First-principles data

compound, space group, case, method, remark, result, measured
Y-Fe-Co-Ni compound Y3Fe6Co2Ni, R-3m, -, r²SCAN, -, energy above the hull (EAH) 83 meV/atom; E_coh 4.61 eV/atom; D(EF) 0.61 per eV per atom; γ_band 17.3 mJ/(mol K²); density 6.94 g/cc, -
stannite Cu2CdSiTe4, I-42m, -, r2SCAN+rVV10, -, average atomic volume at 300 K 27.80 Å^3/atom; density ρ at T = 300 K 5.81 g/cc; static-lattice bulk modulus 57 GPa; bulk modulus of elasticity at 0 K 56 GPa; bulk modulus of elasticity at 300 K 55 GPa; constant-pressure heat capacity at 300 K 191.2 J/(mol K), "density 5.8811 g/cm³ (tetragonal, calculated from X-ray cell)"
La-Zn-Al compound La3Zn2Al7, R-3m, -, r²SCAN, -, energy above the hull (EAH) 29 meV/atom; E_coh 3.80 eV/atom; D(EF) 0.27 per eV per atom; γ_band 7.6 mJ/(mol K²); density 4.94 g/cc, -
L10 TiIr, -, -, PBEsol+DMFT, -, Sommerfeld coefficient γ 5.708 mJ/(mol K²), -
Ta4CN, C2/m, -, r²SCAN, -, heat capacity at 50 K and constant volume 28.8 J/(mol K); heat capacity at 100 K and constant volume 69.6 J/(mol K); heat capacity at 200 K and constant volume 103.8 J/(mol K); heat capacity at 298 K and constant volume 121.8 J/(mol K); heat capacity at 600 K and constant volume 141.0 J/(mol K); heat capacity at 1000 K and constant volume 146.4 J/(mol K), -
cobalt boride CoB, Cmcm, -, PBEsol, -, softest optical mode frequency at q = 0 (negative if unstable) 204.9 cm-1; mean linear thermal expansivity at 300 K 6.835 ppm/K; Grüneisen constant γ at 300 K 1.662; Cp at 300 K 36.60 J/(mol K); 298.15 K entropy 30.96 J/(mol K), "CoB (B27, Pnma): heat capacity 34.6 J/(mol K) (298 K), standard entropy 30.5 J/(mol K) (298 K)"
Sr-Pt-Ga compound Sr2PtGa10, I4/mmm, -, r²SCAN, -, energy above the hull (EAH) 0.0 meV/atom; E_coh 3.42 eV/atom; D(EF) 0.28 per eV per atom; γ_band 8.5 mJ/(mol K²); density 6.82 g/cc; E_form (SOC) -0.522 eV/atom, -
Ti2SiMoC4, P3m1, -, PBEsol+DMFT, -, Sommerfeld coefficient γ 5.984 mJ/(mol K²), -
V-Mn-Ga compound V2Mn3Ga3, Immm, -, r²SCAN, -, energy above the hull (EAH) 32 meV/atom; E_coh 3.72 eV/atom; D(EF) 0.32 per eV per atom; γ_band 6.00 mJ/(mol K²); density 7.01 g/cc, -
La3Zn8In3, Immm, -, r²SCAN, -, energy above the hull (EAH) 41 meV/atom; E_coh 2.62 eV/atom; D(EF) 0.43 per eV per atom; γ_band 14.1 mJ/(mol K²); density 7.15 g/cc, -
Ti-Cu-Al compound Ti2CuAl3, P2/m, -, PBEsol+DMFT, -, Sommerfeld coefficient γ 8.898 mJ/(mol K²), -
francium lithium telluride FrLi2Te2, P4/nmm, -, r2SCAN+rVV10, -, energy above the hull (EAH) 57 meV/atom; D(EF) 0.11 per eV per atom; γ_band 1.35 mJ/(mol K²); density 5.46 g/cc; E_form (SOC) -1.063 eV/atom, -
YSc3As4, Cmmm, -, r²SCAN, -, energy above the hull (EAH) 21 meV/atom; E_coh 5.09 eV/atom; D(EF) 0.10 per eV per atom; γ_band 2.00 mJ/(mol K²); density 5.04 g/cc, -
scandium titanium niobium germanide Sc2TiNbGe2, P-4m2, -, PBEsol+DMFT, -, Sommerfeld coefficient γ 14.616 mJ/(mol K²), -
RbAsO2, Pbcm, -, r²SCAN, -, S_vib(50 K) 18.4 J/(mol K); S_vib(100 K) 46.8 J/(mol K); S_vib(200 K) 90.0 J/(mol K); S_vib(298 K) 120.8 J/(mol K); S_vib(600 K) 183.2 J/(mol K); S_vib(1000 K) 232.4 J/(mol K), -
Sr2Rh4ZnAs3, P-4m2, -, r²SCAN, -, energy above the hull (EAH) 30 meV/atom; E_coh 4.35 eV/atom; D(EF) 0.53 per eV per atom; γ_band 12.6 mJ/(mol K²); density 7.89 g/cc, -
BaAg2SbAs, P4/nmm, -, r2SCAN+rVV10, -, energy above the hull (EAH) 21 meV/atom; E_coh 3.46 eV/atom; D(EF) 0.41 per eV per atom; γ_band 4.80 mJ/(mol K²); density 7.32 g/cc; E_form (SOC) -0.573 eV/atom, -
francium thallium gold chloride Fr2TlAuCl6, Fm-3m, -, r2SCAN+rVV10, -, energy above the hull (EAH) 49 meV/atom; D(EF) 0.27 per eV per atom; γ_band 6.5 mJ/(mol K²); density 5.95 g/cc; E_form (SOC) -1.397 eV/atom, -
A15 V3Ga, Pm-3n, -3% biaxial strain in the (001) plane, PBEsol+DMFT, -, Sommerfeld coefficient γ 16.824 mJ/(mol K²), unstrained V3Ga (Pm-3n): Sommerfeld coefficient 96.8 mJ/(mol K²)
ZnGa7, Fm-3m, -, r²SCAN, -, energy above the hull (EAH) 135 meV/atom; E_coh 2.53 eV/atom; D(EF) 0.33 per eV per atom; γ_band 6.32 mJ/(mol K²); density 6.61 g/cc, -
"melt-quenched amorphous W-Zr-Ta (26 at.% Zr and 14 at.% Ta, balance W)", -, -, r²SCAN, a learned potential made the glass, vibrational entropy at 300 K 4.65 k_B per atom; phonon zero-point energy 25.0 meV/atom, -
tantalum nickel silicide TaNiSi, Pnma, -, r²SCAN, -, energy above the hull (EAH) 0.0 meV/atom; E_coh 6.47 eV/atom; D(EF) 0.53 per eV per atom; γ_band 3.72 mJ/(mol K²); density 11.19 g/cc; E_form (SOC) -0.714 eV/atom, -
WMo2TaO8, P2/m, +2.25% shear strain between [100] and [001], PBEsol+DMFT, -, Sommerfeld coefficient γ 20.72 mJ/(mol K²), -
B4As3P, P-43m, -, PET-OMAD-S (machine-learned potential), -, mean linear thermal expansivity at 300 K 3.255 ppm/K; Grüneisen constant γ at 300 K 0.644; Cp at 300 K 135.04 J/(mol K); 298.15 K entropy 120.56 J/(mol K), -
barium iron nitride BaFeN3, C2/m, "(010) facet, slab thickness = 6.6 Å", PBEsol+DMFT, -, Sommerfeld coefficient γ 12.620 mJ/(mol K²), -
USbTe, P4/nmm, -, r2SCAN+rVV10, -, energy above the hull (EAH) 0.0 meV/atom; E_coh 4.69 eV/atom; D(EF) 0.63 per eV per atom; γ_band 4.44 mJ/(mol K²); density 9.36 g/cc; E_form (SOC) -0.900 eV/atom, "Sommerfeld coefficient 39.9 mJ/(mol K²) (from the heat capacity, on a single crystal)"
Mg-Ga-Sn compound MgGa14Sn, Amm2, -, r²SCAN, -, energy above the hull (EAH) 131 meV/atom; E_coh 2.69 eV/atom; D(EF) 0.38 per eV per atom; γ_band 14.2 mJ/(mol K²); density 6.02 g/cc; E_form (SOC) 0.101 eV/atom, -
LaZn2Al2, I4/mmm, -, r²SCAN, -, energy above the hull (EAH) 53 meV/atom; E_coh 3.26 eV/atom; D(EF) 0.29 per eV per atom; γ_band 3.40 mJ/(mol K²); density 5.34 g/cc, -
sulvanite-type Cu3TaS4, P-43m, -, r²SCAN, -, average atomic volume at 300 K 21.03 Å^3/atom; density ρ at T = 300 K 4.93 g/cc; static-lattice bulk modulus 42 GPa; bulk modulus of elasticity at 0 K 42 GPa; bulk modulus of elasticity at 300 K 40 GPa; constant-pressure heat capacity at 300 K 183.2 J/(mol K), -
cubic PbVO3, Pm-3m, -, PBEsol+DMFT, -, Sommerfeld coefficient γ 8.175 mJ/(mol K²), -
Hf-Ni-Sn compound Hf4Ni15Sn, P4/mmm, -, r²SCAN, -, energy above the hull (EAH) 15 meV/atom; E_coh 5.34 eV/atom; D(EF) 0.09 per eV per atom; γ_band 4.4 mJ/(mol K²); density 11.31 g/cc; E_form (SOC) -0.418 eV/atom, -
Fe3CoP4, Pm, -, r²SCAN, -, energy above the hull (EAH) 2 meV/atom; E_coh 4.50 eV/atom; D(EF) 0.19 per eV per atom; γ_band 3.52 mJ/(mol K²); density 6.45 g/cc, -